## B3 OZn, ε_[110] = -1.6%, uniaxial
mBEEF results
average volume per atom: 12.1 Å³ per atom
experiment: unstrained OZn (P63mc): volume = 11.80 Å³/atom (diffraction)

## CsLiSe (P4/nmm, No. 129)
r2SCAN meta-GGA results
average volume per atom: 29.2 Å³ per atom

## GaLiMo2O8W (Cmc21, No. 36)
HSE06 hybrid DFT results
average volume per atom: 10.7 Å³ per atom

## ScRuMoO6 (P-421m)
r2SCAN meta-GGA results
average volume per atom: 11.1 Å³ per atom

## O2Si (Ia-3d, No. 230)
BKS (force field) results
average volume per atom: 17.7 Å³ per atom
experiment: O2Si (P3121): volume = 12.62 Å³/atom (diffraction)

## Rb4HfS4 (I-42m), at 1 GPa
DFT (PBEsol) results
average volume per atom: 38.6 Å³ per atom

## Pt4Ti (I4/m, No. 87)
r2SCAN+rVV10 results
average volume per atom: 15.1 Å³ per atom

## AlO4Sb (Cmmm, No. 65)
PET-MAD-S 1.6+D3(BJ) (machine-learned potential) results
average volume per atom: 10.2 Å³ per atom

## zircon-type O4ScV (I41/amd, No. 141)
r2SCAN+rVV10 results
average volume per atom: 11.6 Å³ per atom
experiment: volume = 11.79 Å³/atom (296 K, diffraction)

## MnRh3 (Pmmn, No. 59)
r2SCAN meta-GGA results
average volume per atom: 13.8 Å³ per atom

## CaIr8La3 (R3m, No. 160)
r2SCAN meta-GGA results
average volume per atom: 18.8 Å³ per atom

## Cd2OTe3Zn2 (C2, No. 5)
MACE-MPA-0 (machine-learned potential) results
average volume per atom: 26.8 Å³ per atom

## Ag2CaCrF8 (P2/m, No. 10)
r2SCAN+U results
average volume per atom: 14.2 Å³ per atom

## HfPtSe6Sn (R3, No. 146)
HSE06+D3(BJ) results
average volume per atom: 23.2 Å³ per atom

## Ba4InO2 (Ima2, No. 46)
r2SCAN+rVV10 results
average volume per atom: 31.3 Å³ per atom

## CaINSr (P-3m1, No. 164)
DFT-LDA results
average volume per atom: 23.2 Å³ per atom

## CuPt4Y (F-43m, No. 216)
r2SCAN meta-GGA results
average volume per atom: 17.3 Å³ per atom

## Ag2AlLi (Fm-3m, No. 225)
WC results
average volume per atom: 15.4 Å³ per atom
experiment: volume = 15.74 Å³/atom (diffraction)

## Pd12Au3Sb (P4/mmm)
r2SCAN meta-GGA results
average volume per atom: 15.7 Å³ per atom

## Pt4Cu (I4/mmm)
DFT (PBEsol) results
average volume per atom: 14.3 Å³ per atom

## Hf2N5NbTi2 (R-3m, No. 166)
PET-MAD-S 1.6 (machine-learned potential) results
average volume per atom: 10.7 Å³ per atom

## FeGdNO (Pca21, No. 29)
r2SCAN meta-GGA results
average volume per atom: 14.7 Å³ per atom

## Cu2La2O5 (P42/m, No. 84)
MACE-MPA-0 (machine-learned potential) results
average volume per atom: 13.8 Å³ per atom
experiment: Cu2La2O5 (Pbam): volume = 12.44 Å³/atom (10 K, diffraction)

## GeMg4O8Si (P3m1, No. 156)
MACE-MPA-0 (machine-learned potential) results
average volume per atom: 11.1 Å³ per atom